HSE06 hybrid DFT gives La2Pd2O7 in Fd-3m a theoretical least direct gap of 2.53 eV and a theoretical band gap with spin-orbit coupling of 2.03 eV.
r2SCAN meta-GGA predicts that tetragonal Hf₄RhCu in P4/mmm has a theoretical band gap with spin-orbit coupling of 0.00 eV.
r2SCAN meta-GGA predicts that BaSr3Sn2 in Pmc21 has an energy above hull of 4 meV/atom, a cohesive energy of 3.09 eV/atom, a density of 4.41 g/cm³ and a formation energy with spin-orbit coupling of -0.770 eV/atom.
PET-OMat-S (machine-learned potential) predicts that monoclinic In₆Al₂P₅As₃ in Cm has an elastic Debye temperature of 298.4 K.
HSE06 with independent particles predicts that In2Si2O7 in C2/m has a Abbe number on HSE06's bands of 56.3 and an electronic permittivity by independent particles on HSE06's bands of 2.95.
r2SCAN meta-GGA gives rhombohedral MgPdO₃ in R3c a hole mass (in the ab plane) of 3.2 m_e and a hole mass (along c) of 1.3 m_e.
r2SCAN+rVV10 shifted to the HSE06 gap predicts that orthorhombic (NH₄)₂Mg₃(SO₄)₃(OH)₂·2H₂O in Cmc2₁ has an onset of direct absorption at 1 per μm of 8.13 eV, a theoretical onset above band gap of 0.90 eV, an onset of direct absorption at 10 per μm of 9.43 eV, a direct absorption at 589 nm of 0.00 per μm and an efficiency of an ideal solar cell 0.5 μm thick by direct absorption of 0.0 %.
HSE06+D3 predicts that monoclinic Zn₄Ga₇O₄N₇HF in Pm has a magnetic moment of 0.00 μB/atom.
r2SCAN with HSE06 band edges gives interstitial In in CaIn2S4 in Cccm (remark: further charges may be stable) a transition level above valence band (+3/+2) of 0.63 eV, a transition level below conduction band (+3/+2) of 2.48 eV, a transition level above valence band (+2/+1) of 0.67 eV, a transition level below conduction band (+2/+1) of 2.44 eV, a transition level above valence band (+1/0) of 3.08 eV and a transition level below conduction band (+1/0) of 0.02 eV.
r2SCAN meta-GGA predicts that cubic La₃Pd₈Sb₄ in Fm-3m has a magnetic moment of 0.00 μB/atom.
r2SCAN+rVV10 gives monoclinic Ca₂LaScSe₄ in P2/m a resistivity times mean free path along worst axis of 28.0 ×10⁻¹⁶ Ω m².
r2SCAN + spin-orbit coupling gives n-type carriers in monoclinic SrCaGeS₄ in P2₁/m a highest power factor over relaxation time (with a coefficient of at least 100 microvolt per K, 300 K) of 10 ×10¹⁰ W/(m K² s).
r2SCAN meta-GGA gives monoclinic NaBaCuO₂ in P2/c an electron density of states mass of 0.69 m_e, an effective density of conduction states at 300 K of 1.4e+19 per cm³, a distance to the next conduction band of 0.19 eV, a hole mass of 3.9 m_e, a hole density of states mass of 15 m_e and an effective density of valence states at 300 K of 1.5e+21 per cm³.
r2SCAN meta-GGA gives tetragonal CaMgSn in P4/nmm a rms displacement along one axis at 0 K (Ca) of 0.057 Å, a rms displacement along one axis at 0 K (Mg) of 0.060 Å and a rms displacement along one axis at 0 K (Sn) of 0.040 Å.
HSE06 hybrid DFT gives RbRh(SeO4)2 in R-3 a theoretical band gap of 3.86 eV.
r2SCAN+U gives tetragonal Ba₂TaVO₆ in I4/mmm an electrons per atom (filled shells, Ba 5p) of 5.9, a band centre from the valence band top (filled shells, Ba 5p) of -11.62 eV, an electrons per atom (filled shells, Ta 5d) of 2.4, a band centre from the valence band top (filled shells, Ta 5d) of -4.81 eV, an electrons per atom (filled shells, V 3d) of 3.1 and a band centre from the valence band top (filled shells, V 3d) of -2.18 eV.
r2SCAN meta-GGA predicts that orthorhombic Ba₃In₂Ge₂ in Immm has an elastic constant (C44) of 18.7 GPa, an elastic constant (C55) of 14.1 GPa and an elastic constant (C66) of 27.6 GPa.
r2SCAN meta-GGA gives monoclinic Pd₇Ag₃ in C2/m a formation energy of -0.03 eV/atom.
Experimentally, GaS (P63/mmc) has a bulk modulus of 37 GPa. r2SCAN+rVV10 predicts that rhombohedral gallium monosulfide in R-3m has a bulk modulus of 36 GPa.
r2SCAN meta-GGA predicts that hexagonal Sc₆Bi₅Te in P-62m has a bulk modulus of 63 GPa.
PBEsol+SOC predicts that trigonal Ag₂Cu₇ in P-31m (same cell size and shape as Ni₂Cu₇) has a theoretical band gap of 0.00 eV.
r2SCAN meta-GGA gives orthorhombic CaInGa₆ in Pmm2 a mean Bader charge (Ca) of 1.37 e, a mean Bader charge (In) of 0.09 e and a mean Bader charge (Ga) of -0.24 e.
In the lab, Li2MoO3(TeO3) (P21/c) shows a volume of 12.17 Å³/atom (293 K, diffraction). DFT (PBEsol) predicts that monoclinic Li₂MoO₃(TeO₃) in P2₁/c has a volume of 12.0 Å³/atom.
DFT (PBEsol) gives Y3Fe2Cd in P4/mmm (on the lattice of Y3Fe2Zn) a lowest optical phonon at the zone centre (negative if imaginary) of 53.11 cm⁻¹.